Th2GeSi (Pmc21) by r²SCAN => theoretical band gap Eg 0.0 eV
Heusler Ni2HfAl (Fm-3m) by r2SCAN+rVV10, corrected for spin-orbit coupling => E_f -0.6 eV atom⁻¹; vs measured: formation enthalpy -232.8 kJ/mol (high-temperature direct synthesis calorimetry)
rhombohedral La1 Pd2 Sb1 (R-3m) by HSE06 => E_f -1.1 eV atom⁻¹
NaMgHg2F8 (C2/m) by HSE06 => theoretical band gap Eg 0.0 eV